Calculations on Ca<sub>4</sub>Ag<sub>3</sub>Zn [No. 25] with r2SCAN+rVV10 yield a shear modulus of 17 GPa and a Young's modulus of elasticity of 45 GPa.
With r2SCAN+rVV10, we obtain for ZnIn<sub>3</sub>AsTe<sub>4</sub> [No. 1] a shear modulus of 19.3 GPa, a Young's modulus of elasticity of 48.9 GPa, a Poisson's ratio ν of 0.27, a density of 5.70 g/cm³, an inverse volume compressibility of 35.0 GPa and a universal anisotropy index A^U of 0.85.
Calculations on Pt<sub>3</sub>InSn<sub>5</sub> [No. 12] with r2SCAN meta-GGA yield a shear modulus of 42 GPa and a Young's modulus of elasticity of 111 GPa.
With r2SCAN meta-GGA, we obtain for MgTiFe<sub>4</sub> [No. 216] a shear modulus of 58.5 GPa, a Young's modulus of elasticity of 148 GPa, a Poisson's ratio ν of 0.27, a density of 6.03 g/cm³, an inverse volume compressibility of 107 GPa and a universal anisotropy index A^U of 0.62.
Calculations on Y<sub>4</sub>Si<sub>7</sub> [No. 12] with r2SCAN meta-GGA yield a shear modulus of 38.1 GPa, a Young's modulus of elasticity of 98.8 GPa, a Poisson's ratio ν of 0.30, a density of 4.15 g/cm³, an inverse volume compressibility of 80.4 GPa and a universal anisotropy index A^U of 0.62.
Calculations on Hf<sub>2</sub>ZrTiN<sub>4</sub> [No. 10] with r2SCAN meta-GGA yield a shear modulus of 169 GPa, a Young's modulus of elasticity of 418 GPa, a Poisson's ratio ν of 0.24, a density of 10.2 g/cm³, an inverse volume compressibility of 269 GPa and a universal anisotropy index A^U of 0.30.
With r2SCAN meta-GGA, we obtain for LaIrC [P42/mmc] a shear modulus of 47.5 GPa, a Young's modulus of elasticity of 128 GPa, a Poisson's ratio ν of 0.35, a density of 9.94 g/cm³, an inverse volume compressibility of 134 GPa and a universal anisotropy index A^U of 6.5.
Calculations on ScInS<sub>2</sub> [No. 194] with r2SCAN meta-GGA yield a shear modulus of 30.5 GPa, a Young's modulus of elasticity of 76.6 GPa, a Poisson's ratio ν of 0.25, a density of 4.13 g/cm³, an inverse volume compressibility of 52.0 GPa and a universal anisotropy index A^U of 0.18.
With r2SCAN meta-GGA, we obtain for MoNiP [Pnma] a shear modulus of 77.7 GPa, a Young's modulus of elasticity of 211 GPa, a Poisson's ratio ν of 0.36, a density of 8.46 g/cm³, an inverse volume compressibility of 251 GPa and a universal anisotropy index A^U of 1.4. In the lab, MoNiP (ordered Fe2P (C22) type, P-62m) shows a density of 8.26 g/cm³ (measured density).
With r2SCAN meta-GGA, we obtain for AgMn3Cr8S16 [R3m] a shear modulus of 29.5 GPa, a Young's modulus of elasticity of 79.9 GPa, a Poisson's ratio ν of 0.35, a density of 3.84 g/cm³, an inverse volume compressibility of 90.1 GPa and a universal anisotropy index A^U of 0.15.
With r2SCAN+U, we obtain for BaNdMn<sub>2</sub>O<sub>6</sub> [No. 123] a shear modulus of 106 GPa, a Young's modulus of elasticity of 266 GPa, a Poisson's ratio ν of 0.25, a density of 6.86 g/cm³, an inverse volume compressibility of 178 GPa and a universal anisotropy index A^U of 0.08.
Calculations on Ruddlesden–Popper Ba<sub>3</sub>Sn<sub>2</sub>O<sub>7</sub> with r2SCAN meta-GGA yield a shear modulus of 69 GPa and a Young's modulus of elasticity of 174 GPa.
With r2SCAN meta-GGA, we obtain for Sr3Zn3Al2 [Cmcm] a shear modulus of 23.1 GPa, a Young's modulus of elasticity of 57.1 GPa, a Poisson's ratio ν of 0.24, a density of 4.10 g/cm³, an inverse volume compressibility of 35.8 GPa and a universal anisotropy index A^U of 0.21.
Calculations on Li<sub>2</sub>Ca<sub>2</sub>GaAlN<sub>4</sub> [No. 4] with r2SCAN+rVV10 yield a shear modulus of 97 GPa and a Young's modulus of elasticity of 228 GPa.
Calculations on GaAl2N3 [Cmc21] with r2SCAN meta-GGA yield a shear modulus of 126 GPa and a Young's modulus of elasticity of 314 GPa.
With r2SCAN meta-GGA, we obtain for HfZrMoAu [No. 99] a shear modulus of 45.9 GPa, a Young's modulus of elasticity of 125 GPa, a Poisson's ratio ν of 0.36, a density of 12.3 g/cm³, an inverse volume compressibility of 153 GPa and a universal anisotropy index A^U of 0.19.
Calculations on AgZnIn<sub>2</sub> [No. 38] with r2SCAN meta-GGA yield a shear modulus of 20.2 GPa, a Young's modulus of elasticity of 54.4 GPa, a Poisson's ratio ν of 0.35, a density of 8.02 g/cm³, an inverse volume compressibility of 55.4 GPa and a universal anisotropy index A^U of 0.88.
Calculations on NaBaCe2(CO3)4F [P63/mmc] with r2SCAN+U yield a shear modulus of 34.7 GPa, a Young's modulus of elasticity of 91.4 GPa, a Poisson's ratio ν of 0.32, a density of 4.50 g/cm³, an inverse volume compressibility of 82.1 GPa and a universal anisotropy index A^U of 0.60.
Calculations on CaPb<sub>5</sub> [No. 123] with r2SCAN meta-GGA yield a shear modulus of 16 GPa and a Young's modulus of elasticity of 42 GPa.
With r2SCAN meta-GGA, we obtain for mullite-type Bi<sub>2</sub>Ga<sub>4</sub>O<sub>9</sub> a shear modulus of 57.4 GPa, a Young's modulus of elasticity of 145 GPa, a Poisson's ratio ν of 0.27, a density of 7.14 g/cm³, an inverse volume compressibility of 103 GPa and a universal anisotropy index A^U of 0.42. In experiments on it, the bulk modulus is 102 GPa (synchrotron powder XRD in diamond anvil cell).
With r2SCAN meta-GGA, we obtain for Sr<sub>2</sub>CrPt<sub>4</sub>Ge<sub>3</sub> [No. 115] a shear modulus of 22.3 GPa, a Young's modulus of elasticity of 62.7 GPa, a Poisson's ratio ν of 0.40, a density of 10.4 g/cm³, an inverse volume compressibility of 108 GPa and a universal anisotropy index A^U of 11.
Calculations on HC(NH<sub>2</sub>)<sub>2</sub>FeS<sub>2</sub> [No. 2] with r2SCAN+rVV10 yield a shear modulus of 7 GPa and a Young's modulus of elasticity of 18 GPa.
With r2SCAN meta-GGA, we obtain for Dy<sub>3</sub>GaO<sub>6</sub> [No. 36] a shear modulus of 70 GPa and a Young's modulus of elasticity of 183 GPa.
Calculations on Cu<sub>4</sub>AuAl [No. 12] with r2SCAN meta-GGA yield a shear modulus of 44.8 GPa, a Young's modulus of elasticity of 123 GPa, a Poisson's ratio ν of 0.37, a density of 10.2 g/cm³, an inverse volume compressibility of 154 GPa and a universal anisotropy index A^U of 2.6.
With r2SCAN meta-GGA, we obtain for zinc monoselenide [No. 160] a shear modulus of 29.7 GPa, a Young's modulus of elasticity of 77.4 GPa, a Poisson's ratio ν of 0.30, a density of 5.27 g/cm³, an inverse volume compressibility of 65.0 GPa and a universal anisotropy index A^U of 0.26. In experiments on ZnSe (F-43m), the shear modulus is 29.1 GPa, the Young's modulus is 70 GPa (CVD material), the density is 5.26 g/cm³ (theoretical density) and the bulk modulus is 59.5 GPa. In experiments on ZnSe (sphalerite, F-43m), the Poisson's ratio is 0.28 (CVD material).
With r2SCAN+rVV10, we obtain for Ca<sub>3</sub>Mg<sub>2</sub>Sb<sub>4</sub> [No. 12] a shear modulus of 22.7 GPa, a Young's modulus of elasticity of 57.0 GPa, a Poisson's ratio ν of 0.26, a density of 4.22 g/cm³, an inverse volume compressibility of 38.1 GPa and a universal anisotropy index A^U of 0.79.
With r2SCAN+rVV10, we obtain for C<sub>9</sub>H<sub>13</sub>ClNO<sub>2</sub>P [No. 2] a shear modulus of 5.7 GPa, a Young's modulus of elasticity of 14.3 GPa, a Poisson's ratio ν of 0.25, a density of 1.45 g/cm³, an inverse volume compressibility of 9.3 GPa and a universal anisotropy index A^U of 1.4.
With r2SCAN meta-GGA, we obtain for Zr6RhGa2 [P-62m] a shear modulus of 54.4 GPa, a Young's modulus of elasticity of 141 GPa, a Poisson's ratio ν of 0.29, a density of 7.16 g/cm³, an inverse volume compressibility of 114 GPa and a universal anisotropy index A^U of 0.01.
Calculations on LaPdGa2Al4 [P4/mmm] with r2SCAN meta-GGA yield a shear modulus of 59.2 GPa, a Young's modulus of elasticity of 147 GPa, a Poisson's ratio ν of 0.24, a density of 5.42 g/cm³, an inverse volume compressibility of 95.7 GPa and a universal anisotropy index A^U of 0.15.
Calculations on YRu<sub>4</sub>Si<sub>2</sub> [No. 136] with r2SCAN meta-GGA yield a shear modulus of 69 GPa and a Young's modulus of elasticity of 187 GPa.
Calculations on orthorhombic YMn₃AlB [Amm2, #38] with r2SCAN meta-GGA yield a shear modulus of 77 GPa and a Young's modulus of elasticity of 181 GPa.
With r2SCAN meta-GGA, we obtain for Sc3SnO [P4/mbm] a shear modulus of 51.7 GPa, a Young's modulus of elasticity of 133 GPa, a Poisson's ratio ν of 0.29, a density of 5.07 g/cm³, an inverse volume compressibility of 101 GPa and a universal anisotropy index A^U of 0.60.